crystal & symmetry & system & method & remark & result & expt. \\
\hline
rhombohedral cesium tungsten bromide CsWBr6 & #148 & - & r2SCAN+rVV10 & - & density 5.16 g/cm3; ΔE vs. competing phases 12 meV atom⁻¹; cohesive energy 3.23 eV per atom & - \\
tetragonal strontium copper scandium oxide Sr2CuScO4 & #123 & - & r²SCAN & - & density 4.52 g/cm3; cohesive energy 5.63 eV per atom & - \\
CaCd4Cl10 & R-3m & - & r2SCAN+rVV10 & - & net magnetization 0.00 μB per atom & - \\
NaLaCl4 & P3 & no spin & r2SCAN+rVV10 & - & bulk modulus 42 GPa & - \\
tetragonal H2 O1 Sb4 Sr8 & #139 & - & at 0 K, the Pockels tensor & - & maximum clamped Pockels coefficient r^S 0.00 pm/V; clamped n³r/ε in the optimal direction (ε parallel to the applied field) 0.00 pm/V; maximum n³r (clamped) 0.00 pm/V & - \\
HCoSe2 & Cmcm & - & rSCAN & - & calculated electronic band gap 0.00 eV & - \\
L12 ZrIr3 & #221 & - & vdW-DF2 & - & bulk modulus 221 GPa & - \\
monoclinic Cl2 I1 Te6 & #12 & - & r²SCAN & - & ε_elec from r2SCAN 10.11 & - \\
rhombohedral thulium indium oxide TmInO3 & #155 & - & HSE06 & 4f levels left out & calculated min. direct gap 4.39 eV & - \\
tetragonal copper cadmium hafnium telluride Cu2CdHfTe4 & #121 & - & HSEsol & - & calculated electronic band gap 1.51 eV & - \\
magnesite (MgCO3) & R-3c & - & TPSS & - & calculated lowest direct band-gap energy E_dir 5.800 eV & - \\
trigonal Ge2 K2 O7 Pb2 & #147 & - & HSE06+D3 & - & volume per atom 17.1 Å^3/atom & - \\
monoclinic potassium cadmium lead antimonide K2Cd3PbSb4 & #8 & - & r²SCAN & - & density 5.40 g/cm3; cohesive energy 2.11 eV per atom; density of states at the Fermi level 0.20 per eV per atom & - \\
tetragonal samarium bismuth vanadium oxide SmBiV2O8 & #119 & - & PBEsol, of the electrons alone, at long wavelengths & - & RI 2.241; birefringence Δn 0.295 & - \\
orthorhombic Cl1 I1 Sn1 & #31 & - & G0W0 with spin-orbit coupling & - & calculated electronic band gap 3.32 eV & - \\
Th2AgSi3 & P-6m2 & - & PBEsol & - & calculated electronic band gap 0.00 eV & - \\
Janus SnSSe & P3m1 & +1% biaxial strain in the (0001) plane & PBE+D3(BJ) & - & calculated electronic band gap 0.64 eV & SnSSe (alloy, P-3m1): band gap = 1.59 eV (nanostructure, diffuse reflectance) \\
triclinic F5 Li1 N1 Tc1 & #2 & - & r²SCAN & - & formation energy from the elements -2.26 eV per atom & - \\
orthorhombic niobium vanadium phosphide NbVP & #62 & - & PBE & - & formation energy from the elements -0.92 eV per atom & - \\
KAlS2 & R-3m & - & r²SCAN & - & volume per atom 20.5 Å^3/atom & - \\
AlNbO4 & Cmmm & +3% uniaxial strain along [001] & SevenNet-l3i5 (machine-learned potential) & - & lowest zone-center optical phonon frequency (negative if imaginary) -142.2 cm-1 & - \\
cubic platinum aluminum silicide PtAlSi & #216 & - & PBE & - & formation energy from the elements -0.73 eV per atom & - \\
ScRu3Si2 & P6/mmm & - & r²SCAN & - & volume per atom 15.4 Å^3/atom & - \\
rhombohedral Al2 C1 Te1 (11-20) surface & #160 & d_slab = 12.7 Å & r2SCAN+SOC & doubtful: it includes the strain energy of another functional's geometry & surface energy γ 0.31 J/m2 & - \\
tetragonal barium copper selenide BaCu2Se2 & #139 & in the unit cell of BaCu2S2 & r²SCAN & - & mean distance to the closest neighbouring atom 2.592 Å; mean bond length between the Se site and its 4 nearest neighbours 2.432 Å & - \\
antifluorite Li2S (110) surface & - & d_slab = 10.1 Å & r²SCAN & - & surface energy γ 0.60 J/m2 & - \\
TiSiGe & F222 & - & PBE & - & density of states within about 0.2 eV of the Fermi energy 0.361 states/eV per atom & - \\
EuPdAl2 & Cmcm & - & r²SCAN & - & density 6.16 g/cm3; ΔE vs. competing phases -9 meV atom⁻¹; cohesive energy 4.07 eV per atom; density of states at the Fermi level 0.67 per eV per atom & - \\
RbK3O2 & P42/mcm & - & DD-r2SCANH with spin-orbit coupling & - & E_g^dir − E_g (DD-r2SCANH) 0.00 eV & - \\
tetragonal vanadium oxide V2O5 & #129 & - & r2SCAN+rVV10 & without LO-TO splitting & highest-frequency Γ mode without LO–TO splitting 1027 cm-1 & V2O5 (Pmmn): highest zone-centre phonon = 992 cm⁻¹ (Raman spectroscopy) \\
tetragonal S1 Se1 Zn2 & #115 & - & LDA & - & volume per atom 20.2 Å^3/atom & - \\
tetragonal lead lanthanum sulfide PbLa2S4 & #122 & - & PBE0 & - & PBE0 band gap 3.45 eV & - \\